DFT results

## monoclinic lanthanum yttrium scandium oxide La2YScO6 (space group P21/c, monoclinic)
r2SCAN meta-GGA results
Cv (T = 50 K): 38 J/(mol K)
Cv (T = 100 K): 95 J/(mol K)
Cv (T = 200 K): 172 J/(mol K)
Cv (T = 298 K): 207 J/(mol K)
Cv (T = 600 K): 237 J/(mol K)
Cv (T = 1000 K): 245 J/(mol K)

## jervisite (NaO6ScSi2)
r2SCAN meta-GGA results
Cv (T = 50 K): 17 J/(mol K)
Cv (T = 100 K): 60 J/(mol K)
Cv (T = 200 K): 127 J/(mol K)
Cv (T = 298 K): 167 J/(mol K)
Cv (T = 600 K): 219 J/(mol K)
Cv (T = 1000 K): 237 J/(mol K)

## orthorhombic FeUO4 (iron uranate) (space group Pca21, orthorhombic)
r²SCAN+U results
Cv (T = 50 K): 19.8 J/(mol K)
Cv (T = 100 K): 54.6 J/(mol K)
Cv (T = 200 K): 101.4 J/(mol K)
Cv (T = 298 K): 122.4 J/(mol K)
Cv (T = 600 K): 141.6 J/(mol K)
Cv (T = 1000 K): 146.4 J/(mol K)

## rhombohedral potassium mercury antimonide K4HgSb2 (space group R-3m, rhombohedral)
r²SCAN+rVV10 results
Cv (T = 50 K): 107.1 J/(mol K)
Cv (T = 100 K): 150.5 J/(mol K)
Cv (T = 200 K): 168.0 J/(mol K)
Cv (T = 298 K): 171.5 J/(mol K)
Cv (T = 600 K): 173.6 J/(mol K)
Cv (T = 1000 K): 174.3 J/(mol K)

## monoclinic KNH2 (potassium amide) (space group P21/m, monoclinic)
r²SCAN+rVV10 results
Cv (T = 50 K): 16.8 J/(mol K)
Cv (T = 100 K): 36.4 J/(mol K)
Cv (T = 200 K): 56.0 J/(mol K)
Cv (T = 298 K): 64.8 J/(mol K)
Cv (T = 600 K): 75.2 J/(mol K)
Cv (T = 1000 K): 82.4 J/(mol K)

## Na2UTeO7 (space group Ama2)
r2SCAN meta-GGA results
Cv (T = 50 K): 42 J/(mol K)
Cv (T = 100 K): 102 J/(mol K)
Cv (T = 200 K): 177 J/(mol K)
Cv (T = 298 K): 214 J/(mol K)
Cv (T = 600 K): 255 J/(mol K)
Cv (T = 1000 K): 267 J/(mol K)

## olivine magnesium orthosilicate (Mg2SiO4)
r2SCAN meta-GGA results
Cv (T = 50 K): 5.6 J/(mol K)
Cv (T = 100 K): 32.2 J/(mol K)
Cv (T = 200 K): 85.4 J/(mol K)
Cv (T = 298 K): 116.9 J/(mol K)
Cv (T = 600 K): 154.7 J/(mol K)
Cv (T = 1000 K): 166.6 J/(mol K)
experimental value: heat capacity = 118.5 J/(mol K) (298.15 K, evaluated table of thermochemical data)

## Ba3AlP3 (space group Cmce)
r²SCAN+rVV10 results
Cv (T = 50 K): 64.4 J/(mol K)
Cv (T = 100 K): 112.7 J/(mol K)
Cv (T = 200 K): 151.2 J/(mol K)
Cv (T = 298 K): 162.4 J/(mol K)
Cv (T = 600 K): 171.5 J/(mol K)
Cv (T = 1000 K): 173.6 J/(mol K)

## EuTaO4 (space group C2/c)
r2SCAN meta-GGA results
Cv (T = 50 K): 20.4 J/(mol K)
Cv (T = 100 K): 51.6 J/(mol K)
Cv (T = 200 K): 93.0 J/(mol K)
Cv (T = 298 K): 115.2 J/(mol K)
Cv (T = 600 K): 138.6 J/(mol K)
Cv (T = 1000 K): 145.2 J/(mol K)

## GaAlS3 (space group Cmc21)
r²SCAN+rVV10 results
Cv (T = 50 K): 19.0 J/(mol K)
Cv (T = 100 K): 52.5 J/(mol K)
Cv (T = 200 K): 93.0 J/(mol K)
Cv (T = 298 K): 108.5 J/(mol K)
Cv (T = 600 K): 120.5 J/(mol K)
Cv (T = 1000 K): 123.0 J/(mol K)

## buetschliite (C2CaK2O6)
r2SCAN meta-GGA results
Cv (T = 50 K): 46 J/(mol K)
Cv (T = 100 K): 108 J/(mol K)
Cv (T = 200 K): 160 J/(mol K)
Cv (T = 298 K): 186 J/(mol K)
Cv (T = 600 K): 233 J/(mol K)
Cv (T = 1000 K): 256 J/(mol K)

## perovskite dysprosium cobaltite (DyCoO3)
r²SCAN+U results
Cv (T = 50 K): 12.0 J/(mol K)
Cv (T = 100 K): 33.0 J/(mol K)
Cv (T = 200 K): 71.0 J/(mol K)
Cv (T = 298 K): 93.0 J/(mol K)
Cv (T = 600 K): 115.0 J/(mol K)
Cv (T = 1000 K): 121.0 J/(mol K)

## tetragonal barium zinc zirconium sulfide Ba6Zn6ZrS14 (space group I4/mcm, tetragonal)
r²SCAN+rVV10 results
Cv (T = 50 K): 221 J/(mol K)
Cv (T = 100 K): 418 J/(mol K)
Cv (T = 200 K): 578 J/(mol K)
Cv (T = 298 K): 626 J/(mol K)
Cv (T = 600 K): 662 J/(mol K)
Cv (T = 1000 K): 670 J/(mol K)

## Ca3F7 (space group C2/m)
r2SCAN meta-GGA results
Cv (T = 50 K): 34 J/(mol K)
Cv (T = 100 K): 109 J/(mol K)
Cv (T = 200 K): 192 J/(mol K)
Cv (T = 298 K): 220 J/(mol K)
Cv (T = 600 K): 242 J/(mol K)
Cv (T = 1000 K): 247 J/(mol K)

## permingeatite (Cu3SbSe4)
r2SCAN meta-GGA results
Cv (T = 50 K): 78.4 J/(mol K)
Cv (T = 100 K): 144.0 J/(mol K)
Cv (T = 200 K): 182.4 J/(mol K)
Cv (T = 298 K): 191.2 J/(mol K)
Cv (T = 600 K): 197.6 J/(mol K)
Cv (T = 1000 K): 199.2 J/(mol K)
experimental value: heat capacity = 201 J/(mol K) (298 K)

## tetragonal silver scandium indium sulfide Ag2ScInS4 (space group I-4, tetragonal)
r2SCAN meta-GGA results
Cv (T = 50 K): 72.0 J/(mol K)
Cv (T = 100 K): 120.0 J/(mol K)
Cv (T = 200 K): 168.0 J/(mol K)
Cv (T = 298 K): 183.2 J/(mol K)
Cv (T = 600 K): 195.2 J/(mol K)
Cv (T = 1000 K): 197.6 J/(mol K)

## trigonal barium magnesium antimonide BaMg5Sb4 (space group P-3m1, trigonal)
r²SCAN+rVV10 results
Cv (T = 50 K): 94 J/(mol K)
Cv (T = 100 K): 172 J/(mol K)
Cv (T = 200 K): 223 J/(mol K)
Cv (T = 298 K): 237 J/(mol K)
Cv (T = 600 K): 246 J/(mol K)
Cv (T = 1000 K): 248 J/(mol K)

## beta-zinc diphosphide (ZnP2) (space group P21/c, monoclinic)
r2SCAN meta-GGA results
Cv (T = 50 K): 12.6 J/(mol K)
Cv (T = 100 K): 31.2 J/(mol K)
Cv (T = 200 K): 54.3 J/(mol K)
Cv (T = 298 K): 63.9 J/(mol K)
Cv (T = 600 K): 71.7 J/(mol K)
Cv (T = 1000 K): 73.8 J/(mol K)
experimental value: ZnP2 (phase not stated): heat capacity = 73.2 J/(mol K) (298 K)

## triclinic C16H18Cs2N4O12V2 (space group P-1, triclinic)
r²SCAN+rVV10 results
Cv (T = 50 K): 151 J/(mol K)
Cv (T = 100 K): 275 J/(mol K)
Cv (T = 200 K): 464 J/(mol K)
Cv (T = 298 K): 616 J/(mol K)
Cv (T = 600 K): 918 J/(mol K)
Cv (T = 1000 K): 1102 J/(mol K)

## monoclinic KPrS4Si (space group P21, monoclinic)
r²SCAN+rVV10 results
Cv (T = 50 K): 46.9 J/(mol K)
Cv (T = 100 K): 94.5 J/(mol K)
Cv (T = 200 K): 137.2 J/(mol K)
Cv (T = 298 K): 154.0 J/(mol K)
Cv (T = 600 K): 168.7 J/(mol K)
Cv (T = 1000 K): 172.2 J/(mol K)

## cubic Mg2NNa2O9P3 (space group P213, cubic)
r2SCAN meta-GGA results
Cv (T = 50 K): 37 J/(mol K)
Cv (T = 100 K): 109 J/(mol K)
Cv (T = 200 K): 216 J/(mol K)
Cv (T = 298 K): 279 J/(mol K)
Cv (T = 600 K): 367 J/(mol K)
Cv (T = 1000 K): 401 J/(mol K)

## stannite copper cadmium germanium sulfide (Cu2CdGeS4)
r2SCAN meta-GGA results
Cv (T = 50 K): 57.6 J/(mol K)
Cv (T = 100 K): 110.4 J/(mol K)
Cv (T = 200 K): 163.2 J/(mol K)
Cv (T = 298 K): 181.6 J/(mol K)
Cv (T = 600 K): 194.4 J/(mol K)
Cv (T = 1000 K): 197.6 J/(mol K)

## Cd2Mn3O8 (space group C2/m)
r²SCAN+U results
Cv (T = 50 K): 30 J/(mol K)
Cv (T = 100 K): 83 J/(mol K)
Cv (T = 200 K): 181 J/(mol K)
Cv (T = 298 K): 238 J/(mol K)
Cv (T = 600 K): 298 J/(mol K)
Cv (T = 1000 K): 315 J/(mol K)

## orthorhombic calcium bismuth sulfide CaBi2S4 (space group Pnma, orthorhombic)
r²SCAN+rVV10 results
Cv (T = 50 K): 56.7 J/(mol K)
Cv (T = 100 K): 113.4 J/(mol K)
Cv (T = 200 K): 154.0 J/(mol K)
Cv (T = 298 K): 164.5 J/(mol K)
Cv (T = 600 K): 172.2 J/(mol K)
Cv (T = 1000 K): 173.6 J/(mol K)